Computed values

r2SCAN meta-GGA predicts that Lu3O4Br [Cmcm] has an E_hull of 10 meV/atom, a cohesive energy of 6.80 eV per atom and a density ρ of 8.57 g/cc.
optB88-vdW predicts that TaW7 [Pm-3] (remark: doubtful) has a D(E) averaged from about 0.4 eV below to about 0.4 eV above E_F of 0.500 states/eV per atom.
r2SCAN meta-GGA predicts that RhPt2CuAl8 [P422] has a D(E) averaged from about 0.4 eV below to about 0.4 eV above E_F of 0.387 states/eV per atom.
r2SCAN+rVV10 predicts that Rb2LiCuCl4 [Fddd] has an E_hull of 26 meV/atom, a cohesive energy of 3.40 eV per atom and a density ρ of 3.07 g/cc.
DFT (PBEsol) gives GaNbO4 [I-4] a mean atomic volume of 25.0 Å^3/atom. Experiment gives GaNbO4 (C2) a volume of 12.59 Å³/atom (diffraction).
r2SCAN meta-GGA gives TlMnTeO6 [P312] a Tl 6s partial density of states at the Fermi level per eV per Tl atom of 0.83, a Tl 6p partial density of states at the Fermi level per eV per Tl atom of 0.012, a Mn 3d partial density of states at the Fermi level per eV per Mn atom of 0.25, a Te 5s partial density of states at the Fermi level per eV per Te atom of 0.012, a Te 5p partial density of states at the Fermi level per eV per Te atom of 0.029 and an O 2p partial density of states at the Fermi level per eV per O atom of 0.11.
r2SCAN meta-GGA predicts that CuZn4 [I4/m] has a B_0 of 108 GPa.
r2SCAN meta-GGA gives Ca3Y2Pt4 [P21/c] a Fermi-level density of states g(E_F) in the presence of SOC of 0.49 per eV per atom and a cohesion energy calculated with SO coupling of 4.90 eV per atom.
HISS predicts that a free-standing 2D crystal of Cu2CrSe4 [I-42m] (2 ML) has a surface ionisation energy of 5.66 eV.
PET-OMAD-S+D3(BJ) (machine-learned potential) predicts that Nb3TeI7 [P3m1] (-0.8% uniaxial deformation along [11-20]) has a strain energy per atom of 0.524 meV/atom and a σ (uniaxial, tension positive) of -0.733 GPa.
r2SCAN+rVV10 predicts that C12H9Cl5FeN3P3 [P21/m] has a calculated band gap of 2.37 eV.
DFT-LDA gives NiPd2Sn [P4/mmm] a mean atomic volume of 14.3 Å^3/atom.
DFT (PBEsol) predicts that Fe5Ge7 [I4mm] has a total magnetic moment per atom of 0.42 μ_B/atom.
Eliashberg theory (on r2SCAN's linear response, with PBEsol's spin-orbit correction) predicts that BaRhIn3Sn [Pmma] has a linear specific heat coefficient γ_el (r2SCAN, incl. any SOC correction) of 5.83 mJ/(mol K²), a r2SCAN superconducting critical temperature from the anisotropic Eliashberg equations with any spin–orbit coupling (SOC) correction applied of 0.0 K, a r2SCAN e-ph coupling parameter λ (incl. SOC correction, if any) of 0.32, a T_c (iso. Eliashberg, r2SCAN, incl. any SOC correction) of 0.0 K, a λ_ep⟨(ħω)²⟩ of 41.8 meV² and an Allen-Dynes logarithmic average frequency ω_ln (r2SCAN, any SOC correction included) of 8.9 meV.
HSE06 hybrid DFT predicts that La2OSe2 [Cmc21] has a calculated band gap of 2.77 eV.
r2SCAN meta-GGA gives a neutral N vacancy in HfTiN [Pmn21] a change in total cell magnetization due to one vacancy of 0.00 μB.
r2SCAN meta-GGA gives Ti2PtN [R-3m] a Ti 3d partial density of states at the Fermi level per eV per Ti atom of 0.72, a Pt 5d partial density of states at the Fermi level per eV per Pt atom of 0.32 and a N 2p partial density of states at the Fermi level per eV per N atom of 0.051.
r2SCAN meta-GGA gives a neutral Mo vacancy defect in cubic GaMo4Se8 (Mo-rich chemical potentials) a ΔE_f of 2.09 eV.
r2SCAN meta-GGA predicts that CoRu [Pmma] has a B_0 of 249 GPa.
r2SCAN meta-GGA predicts that Y2Fe5Ni3B2 [P6mm] has a plasma energy of 2.02 eV, a root-mean-square Fermi velocity of 2.25 ×10⁵ m/s, a product of electrical resistivity ρ and carrier mean free path λ of 30.5 ×10⁻¹⁶ Ω m², a minimum plasma frequency of 1.04 eV, a largest principal plasma frequency of 2.36 eV and a product of resistivity and electron mean free path along the most favourable axis of 23.7 ×10⁻¹⁶ Ω m².
HSE06 hybrid DFT predicts that the ordered Cd0.5Zn0.5O (110) surface [Pna21] (terminated by Cd over O, from the bulk band edges) has a surface EA of 4.97 eV.
r2SCAN+U+rVV10 predicts that CaCu2O2 [I41/amd] has a B_0 of 98 GPa.
r2SCAN meta-GGA predicts that Lu7YO12 [I212121] (at 600 K) has a lattice thermal conductivity κ_L in the a direction of 5.6 W m-1 K-1, a lattice thermal conductivity κ_l in the b direction of 5.8 W m-1 K-1 and a LTC along the c-axis of 5.6 W m-1 K-1.
r2SCAN meta-GGA gives Hf3InC2 MAX phase (remark: metallic, and in good metals electrons carry most of the heat) an electronic thermal conductivity from the Wiedemann–Franz law at room temperature of 42 W m-1 K-1, a Pugh's ductility index (B/G) of 1.35, a speed of sound (longitudinal) of 5.21 km s⁻¹, a transverse sound velocity of 3.18 km s⁻¹, a Debye velocity of 3.51 km s⁻¹, a Debye characteristic temperature of 416 K and a lower limit of lattice thermal conductivity of 1.0 W m-1 K-1.